r2SCAN meta-GGA run on cubic Ti6SnSb (Pm-3, cubic) finished: convex hull distance ΔE_hull = 4 meV per atom, atomization energy per atom = 4.63 eV/atom, density of states at the Fermi energy = 1.01 per eV per atom, bare Sommerfeld coefficient = 19.12 mJ/(mol K²), theoretical density = 6.06 g/cc, SOC-corrected formation energy = -0.389 eV/atom
PBEsol+DMFT run on Ti3W2Zn, film with its surfaces parallel to the (110) planes, ~9 Å thick finished: electronic specific heat coefficient C_el/T = 22.758 mJ/(mol K²)
r2SCAN meta-GGA run on rock-salt CdS (Fm-3m) finished: C_V,m at 50 K = 19.4 J/(mol K), C_V,m at 100 K = 35.2 J/(mol K), C_V,m at 200 K = 45.0 J/(mol K), C_V,m at 298 K = 47.6 J/(mol K), C_V,m at 600 K = 49.2 J/(mol K), C_V,m at 1000 K = 49.6 J/(mol K) [observed: CdS (wurtzite, P63mc): heat capacity 47.4 J/(mol K) (298 K)]
r2SCAN meta-GGA run on Pd5Al3 with platinum occupying 6 out of 20 palladium sites and tin occupying 2 out of 12 aluminum sites finished: relative volume of formation = -8.01 %, formation enthalpy = -0.844 eV/atom, energy above the convex hull of competing phases = 0.022 eV/atom
PBEsol+DMFT run on AlB2-type TiB2 (P6/mmm, hexagonal) finished: electronic specific heat coefficient C_el/T = 1.020 mJ/(mol K²) [observed: Sommerfeld coefficient 1.08 mJ/(mol K²)]
PBEsol+DMFT run on Ti5Fe4Au (P4/mmm) finished: electronic specific heat coefficient C_el/T = 15.34 mJ/(mol K²)
r2SCAN+rVV10 run on tetragonal Ga4SnSb2Se (I-42m, tetragonal) finished: S_vib(50 K) = 47.2 J/(mol K), S_vib(100 K) = 120.0 J/(mol K), S_vib(200 K) = 231.2 J/(mol K), S_vib(298 K) = 305.6 J/(mol K), S_vib(600 K) = 441.6 J/(mol K), S_vib(1000 K) = 542.4 J/(mol K)
DFT (PBEsol) run on CaPd2Ga3 (P6/mmm) finished: standard entropy at 298.15 K = 232.14 J/(mol K)
r2SCAN meta-GGA run on tetragonal YRu2SiP (I4mm, tetragonal) finished: convex hull distance ΔE_hull = 0.0 meV per atom, atomization energy per atom = 6.06 eV/atom, density of states at the Fermi energy = 0.31 per eV per atom, bare Sommerfeld coefficient = 3.65 mJ/(mol K²), theoretical density = 7.27 g/cc
PBEsol+DMFT run on tetragonal Fe4Al (I4/m, tetragonal) finished: electronic specific heat coefficient C_el/T = 87.85 mJ/(mol K²)
PBEsol+DMFT run on tetragonal CoIn5 (I4/mcm, tetragonal) finished: electronic specific heat coefficient C_el/T = 8.478 mJ/(mol K²)
r2SCAN meta-GGA run on La2Ru2Al (C2/c) finished: convex hull distance ΔE_hull = 42 meV per atom, atomization energy per atom = 5.24 eV/atom, density of states at the Fermi energy = 0.39 per eV per atom, bare Sommerfeld coefficient = 4.60 mJ/(mol K²), theoretical density = 7.56 g/cc
r2SCAN meta-GGA run on tetragonal Mo5P4 (I4/m, tetragonal) finished: convex hull distance ΔE_hull = 56 meV per atom, atomization energy per atom = 5.21 eV/atom, density of states at the Fermi energy = 0.36 per eV per atom, bare Sommerfeld coefficient = 7.56 mJ/(mol K²), theoretical density = 7.13 g/cc
r2SCAN meta-GGA run on RbNa4Cu3F12 (Im-3) finished: convex hull distance ΔE_hull = 45 meV per atom, atomization energy per atom = 3.76 eV/atom, density of states at the Fermi energy = 0.76 per eV per atom, bare Sommerfeld coefficient = 36.0 mJ/(mol K²), theoretical density = 3.77 g/cc
r2SCAN meta-GGA run on rhombohedral SrZn(SO4)2 (R-3, rhombohedral) finished: S_vib(50 K) = 18 J/(mol K), S_vib(100 K) = 67 J/(mol K), S_vib(200 K) = 156 J/(mol K), S_vib(298 K) = 228 J/(mol K), S_vib(600 K) = 389 J/(mol K), S_vib(1000 K) = 527 J/(mol K)
r2SCAN meta-GGA run on tetragonal Mn2As (P4/nmm, tetragonal) finished: S_vib(50 K) = 9.3 J/(mol K), S_vib(100 K) = 33.9 J/(mol K), S_vib(200 K) = 74.7 J/(mol K), S_vib(298 K) = 102.3 J/(mol K), S_vib(600 K) = 153.0 J/(mol K), S_vib(1000 K) = 191.1 J/(mol K)
r2SCAN meta-GGA run on tetragonal CoIrPd (I4mm, tetragonal) finished: convex hull distance ΔE_hull = 97 meV per atom, atomization energy per atom = 5.23 eV/atom, density of states at the Fermi energy = 0.75 per eV per atom, bare Sommerfeld coefficient = 5.31 mJ/(mol K²), theoretical density = 14.56 g/cc, SOC-corrected formation energy = 0.079 eV/atom
PBEsol+DMFT run on A15 V3Ge (Pm-3n, cubic), sheared by +2.4% between the [001] and [110] axes finished: electronic specific heat coefficient C_el/T = 23.796 mJ/(mol K²) [observed: V3Ge (Pm-3n): Sommerfeld coefficient 32.32 mJ/(mol K²) (by relaxation calorimetry, on a polycrystal)]
r2SCAN meta-GGA run on SrMg2As2 (C2/m) finished: average linear CTE at room temperature = 12.55 ×10⁻⁶ K⁻¹, Grüneisen parameter at room temperature = 1.280, molar heat capacity at constant pressure and 300 K = 118.15 J/(mol K), standard entropy at 298.15 K = 160.30 J/(mol K)
r2SCAN meta-GGA run on CuSn with Fe on 3 of 10 Cu sites and In on 5 of 10 Sn sites (remark: it fails the test of stability) finished: relative volume of formation = -2.57 %, formation enthalpy = 0.0597 eV/atom, energy above the convex hull of competing phases = 0.091 eV/atom
PBEsol+DMFT run on Ba4Ru2SO7 (C2/m) finished: electronic specific heat coefficient C_el/T = 40.11 mJ/(mol K²)
r2SCAN meta-GGA run on cubic Ga4As3N (P-43m, cubic) finished: convex hull distance ΔE_hull = 221 meV per atom, atomization energy per atom = 3.38 eV/atom, density of states at the Fermi energy = 0.05 per eV per atom, bare Sommerfeld coefficient = 0.88 mJ/(mol K²), theoretical density = 5.54 g/cc
r2SCAN+rVV10 run on triclinic AlPSe3S (P1, triclinic) finished: C_V,m at 50 K = 43.2 J/(mol K), C_V,m at 100 K = 78.6 J/(mol K), C_V,m at 200 K = 116.4 J/(mol K), C_V,m at 298 K = 131.4 J/(mol K), C_V,m at 600 K = 144.6 J/(mol K), C_V,m at 1000 K = 147.6 J/(mol K)
r2SCAN+rVV10 run on orthorhombic Cu2CdSnTe2S2 (Fmm2, orthorhombic) finished: S_vib(50 K) = 54.4 J/(mol K), S_vib(100 K) = 129.6 J/(mol K), S_vib(200 K) = 240.8 J/(mol K), S_vib(298 K) = 314.4 J/(mol K), S_vib(600 K) = 449.6 J/(mol K), S_vib(1000 K) = 550.4 J/(mol K)
PBEsol+DMFT run on Mo2GaC MAX phase (P63/mmc), +1% biaxial strain in the (0001) plane finished: electronic specific heat coefficient C_el/T = 5.904 mJ/(mol K²)
PBEsol+DMFT run on tetragonal Ru2Al3 (I4/mmm, tetragonal), uniaxially strained by -1.5% along [100] finished: electronic specific heat coefficient C_el/T = 3.010 mJ/(mol K²)
r2SCAN meta-GGA run on tetragonal ScCo2SiB (I4mm, tetragonal) finished: convex hull distance ΔE_hull = 22 meV per atom, atomization energy per atom = 5.49 eV/atom, density of states at the Fermi energy = 0.36 per eV per atom, bare Sommerfeld coefficient = 4.20 mJ/(mol K²), theoretical density = 5.77 g/cc
r2SCAN+U run on Ba3MnSb2O6 (P-3m1) finished: S_vib(50 K) = 38 J/(mol K), S_vib(100 K) = 120 J/(mol K), S_vib(200 K) = 259 J/(mol K), S_vib(298 K) = 360 J/(mol K), S_vib(600 K) = 556 J/(mol K), S_vib(1000 K) = 704 J/(mol K)
r2SCAN meta-GGA run on Ca4Ni4Sn3 (Cmcm) finished: convex hull distance ΔE_hull = 22 meV per atom, atomization energy per atom = 3.80 eV/atom, density of states at the Fermi energy = 0.49 per eV per atom, bare Sommerfeld coefficient = 12.6 mJ/(mol K²), theoretical density = 5.16 g/cc, SOC-corrected formation energy = -0.461 eV/atom
r2SCAN meta-GGA run on orthorhombic CeCu5Sn (Pnma, orthorhombic) finished: convex hull distance ΔE_hull = 17 meV per atom, atomization energy per atom = 4.06 eV/atom, density of states at the Fermi energy = 0.39 per eV per atom, bare Sommerfeld coefficient = 6.44 mJ/(mol K²), theoretical density = 8.68 g/cc, SOC-corrected formation energy = -0.242 eV/atom
PBEsol+DMFT run on B2 TiRu, uniaxial strain ∥ [111]: -1.5%, transverse dimensions constant finished: electronic specific heat coefficient C_el/T = 1.316 mJ/(mol K²)
r2SCAN meta-GGA run on VCoCuAl (F-43m) finished: convex hull distance ΔE_hull = 115 meV per atom, atomization energy per atom = 4.44 eV/atom, density of states at the Fermi energy = 0.18 per eV per atom, bare Sommerfeld coefficient = 1.72 mJ/(mol K²), theoretical density = 6.86 g/cc